r²SCAN+U, harmonic gives Ti₄K₂O₉ (C2/c) a ratio of upper to lower edge of the lowest phonon band gap (r2SCAN+U, 1 if no gap) of 1.07, an E_ZPE (r²SCAN+U) of 67.7 meV/atom and a lattice vibrational entropy at 298 K from r²SCAN+U harmonic phonons of 291 J/(mol K).
r²SCAN+U, harmonic gives TiO₂-OI (Pbca) a ratio of upper to lower edge of the lowest phonon band gap (r2SCAN+U, 1 if no gap) of 1, an E_ZPE (r²SCAN+U) of 76.6 meV/atom, a lattice vibrational entropy at 298 K from r²SCAN+U harmonic phonons of 42.9 J/(mol K) and a r2SCAN+U lattice heat capacity per unit volume at 298 K in the harmonic approximation of 3.20 MJ/(m³·K). In the lab, it shows a standard entropy of 52.59 J/(mol K) (brookite, 298 K, quoted experimental value).
harmonic phonons (r²SCAN+U, with PBEsol+U's Born charges) predicts that MgMn₂P₂O₈ (P2₁/c) has a ratio of upper to lower edge of the lowest phonon band gap (r2SCAN+U, 1 if no gap) of 1.02, an E_ZPE (r²SCAN+U) of 86.4 meV/atom, a lattice vibrational entropy at 298 K from r²SCAN+U harmonic phonons of 216 J/(mol K), a harmonic isochoric heat capacity at 298 K from r2SCAN with a Hubbard U correction of 218 J/(mol K) and a r2SCAN+U lattice heat capacity per unit volume at 298 K in the harmonic approximation of 2.344 MJ/(m³·K).
harmonic phonons (r²SCAN+U, with PBEsol+U's Born charges) predicts that VMg₃O₄ (Pm3̄m) has a ratio of upper to lower edge of the lowest phonon band gap (r2SCAN+U, 1 if no gap) of 1.12, an E_ZPE (r²SCAN+U) of 71.3 meV/atom, a lattice vibrational entropy at 298 K from r²SCAN+U harmonic phonons of 116.0 J/(mol K) and a harmonic isochoric heat capacity at 298 K from r2SCAN with a Hubbard U correction of 149.6 J/(mol K).
harmonic phonons (r²SCAN+U, with PBEsol+U's Born charges) gives Li2VO2F (P-3m1) a ratio of upper to lower edge of the lowest phonon band gap (r2SCAN+U, 1 if no gap) of 1, an E_ZPE (r²SCAN+U) of 66.3 meV/atom, a lattice vibrational entropy at 298 K from r²SCAN+U harmonic phonons of 98.4 J/(mol K), a harmonic isochoric heat capacity at 298 K from r2SCAN with a Hubbard U correction of 116.4 J/(mol K) and a r2SCAN+U lattice heat capacity per unit volume at 298 K in the harmonic approximation of 3.71 MJ/(m³·K).
r²SCAN+U, harmonic gives Ra2SrMoO6 (C2/m) (element: Sr) a ratio of upper to lower edge of the lowest phonon band gap (r2SCAN+U, 1 if no gap) of 1.31, an E_ZPE (r²SCAN+U) of 49.9 meV/atom, a lattice vibrational entropy at 298 K from r²SCAN+U harmonic phonons of 290 J/(mol K), a r2SCAN+U strontium phonon band center of 168 1/cm and a r2SCAN+U mean force constant of Sr of 163 N/m.
harmonic phonons (r²SCAN+U+rVV10, with PBEsol+U's Born charges) predicts that WLuO₄ (P2/c) has a ratio of upper to lower edge of the lowest phonon band gap (r2SCAN+U, 1 if no gap) of 1.03, an E_ZPE (r²SCAN+U) of 67.3 meV/atom, a lattice vibrational entropy at 298 K from r²SCAN+U harmonic phonons of 121.2 J/(mol K) and a harmonic isochoric heat capacity at 298 K from r2SCAN with a Hubbard U correction of 113.4 J/(mol K).
harmonic phonons (r²SCAN+U, with PBEsol+U's Born charges) gives cryolite-type CrNa₃F₆ a ratio of upper to lower edge of the lowest phonon band gap (r2SCAN+U, 1 if no gap) of 1.24, an E_ZPE (r²SCAN+U) of 49.6 meV/atom, a lattice vibrational entropy at 298 K from r²SCAN+U harmonic phonons of 248 J/(mol K) and a harmonic isochoric heat capacity at 298 K from r2SCAN with a Hubbard U correction of 213 J/(mol K).
r²SCAN+U, harmonic gives WLi₄O₅ (P1̄) a ratio of upper to lower edge of the lowest phonon band gap (r2SCAN+U, 1 if no gap) of 1, an E_ZPE (r²SCAN+U) of 72.6 meV/atom and a lattice vibrational entropy at 298 K from r²SCAN+U harmonic phonons of 163 J/(mol K).
r²SCAN+U, harmonic predicts that columbite-type V₂ZnO₆ has a ratio of upper to lower edge of the lowest phonon band gap (r2SCAN+U, 1 if no gap) of 1, an E_ZPE (r²SCAN+U) of 74.5 meV/atom and a lattice vibrational entropy at 298 K from r²SCAN+U harmonic phonons of 152.1 J/(mol K).
harmonic phonons (r²SCAN+U, with PBEsol+U's Born charges) predicts that AlVO3 (R3c) has a ratio of upper to lower edge of the lowest phonon band gap (r2SCAN+U, 1 if no gap) of 1, an E_ZPE (r²SCAN+U) of 80.5 meV/atom, a lattice vibrational entropy at 298 K from r²SCAN+U harmonic phonons of 65.5 J/(mol K) and a harmonic isochoric heat capacity at 298 K from r2SCAN with a Hubbard U correction of 87.0 J/(mol K).
harmonic phonons (r²SCAN+U, with PBEsol+U's Born charges) gives MnAc₂O₄ (P4₂/ncm) (element: O) a ratio of upper to lower edge of the lowest phonon band gap (r2SCAN+U, 1 if no gap) of 1, an E_ZPE (r²SCAN+U) of 44.1 meV/atom, a lattice vibrational entropy at 298 K from r²SCAN+U harmonic phonons of 204.4 J/(mol K), a harmonic isochoric heat capacity at 298 K from r2SCAN with a Hubbard U correction of 152.6 J/(mol K), an O phonon band center from r2SCAN+U of 314 1/cm and a r2SCAN+U mean force constant of O of 112 N/m.